Q: What does HSE06 give for Sr2ZnGe2OS6 (P-421m)?
A: The theoretical least direct gap is 3.64 eV and the theoretical band gap with spin-orbit coupling is 3.59 eV.
Measurements on it find a band gap of 3.3 eV (tetragonal) and a band gap of 3.73 eV (optical).

Task: estimate the PBEsol result for CaCo₂Ga₂ (I4/mmm, No. 139).
Answer: volume 16.1 Å³ per atom

Q: What does r²SCAN give for Y4SnSbS2 (P2/m)?
A: The density of states within about 0.2 eV of the Fermi level is 0.289 states/eV per atom.

Q: What does r²SCAN give for AcMg₂VN₄ (Pmn2₁, No. 31)?
A: The electrons per atom (filled shells, Ac 6d) is 1.6, the band centre from the valence band top (filled shells, Ac 6d) is -2.55 eV, the electrons per atom (filled shells, Ac 5f) is 0.5, the band centre from the valence band top (filled shells, Ac 5f) is -2.11 eV, the electrons per atom (filled shells, V 3d) is 3.2 and the band centre from the valence band top (filled shells, V 3d) is -2.74 eV.

Q: What does r2SCAN with HSE06 band edges give for a Pm(Ca) center in Ca₃B₂N₄ (Pnnm, No. 58) (lattice site 2a (0 0 0), growth environment most favourable for its incorporation) (remark: further charges may be stable)?
A: The formation energy with Fermi level in mid gap is -0.11 eV.

Q: What does sX-LDA give for K₂PdHg₂Cl₈ (C2/m, No. 12)?
A: The theoretical band gap is 3.36 eV.

Task: estimate the r²SCAN result for TaNb12Bi3 (Pmmm).
Answer: interband ε2 (0.5 eV) 102, interband ε2 (0.75 eV) 76, interband ε2 (1 eV) 53, interband ε2 (1.25 eV) 45, interband ε2 (1.5 eV) 40 and interband ε2 (2 eV) 28

Task: estimate the HSE06 result for LaPdCrO₆ (P-31c, No. 163).
Answer: theoretical least direct gap 1.99 eV

Q: What does r²SCAN give for HfZn3 (P63/mmc)?
A: The states at the Fermi level is 0.45 per eV per atom.

Task: estimate the rVV10 result for C₅H₃ClN₂O₂ (P1, No. 1) (remark: without LO-TO splitting).
Answer: highest zone-center phonon frequency 3133 cm⁻¹

Task: estimate the r²SCAN result for Y₂NiRhGa₄ (Amm2, No. 38).
Answer: electrons per atom (filled shells, Y 4d) 2.1, band centre from the Fermi level (filled shells, Y 4d) -2.49 eV, electrons per atom (filled shells, Ni 3d) 8.8, band centre from the Fermi level (filled shells, Ni 3d) -1.85 eV, electrons per atom (filled shells, Rh 4d) 8.4 and band centre from the Fermi level (filled shells, Rh 4d) -2.62 eV

Q: What does r²SCAN give for Zn₃BN₃ (P-6, No. 174)?
A: The theoretical band gap is 1.24 eV.

Q: What does HSE06 give for KCdSb (P6₃/mmc, No. 194)?
A: The formation energy is -0.47 eV per atom.

Task: estimate the PET-OMat-S (machine-learned potential) result for VNi₅ (C2/m, No. 12) (+1.5% [001] uniaxial strain) (remark: without LO-TO splitting).
Answer: highest zone-center phonon frequency 273 cm⁻¹

Q: What does r2SCAN+U give for a ZnCrF₅(11-2) slab (C2/c, No. 15)?
A: The surface energy is 0.58 J/m².

Task: estimate the r2SCAN+rVV10 with HSE06 band edges result for the AlGaAs₂(100) (P-4m2) [zincblende (110)]/hexaindium heptasulfide (100) (P2₁/m) heterojunction.
Answer: valence offset (film less substrate) -0.61 eV and conduction offset (film less substrate) 0.44 eV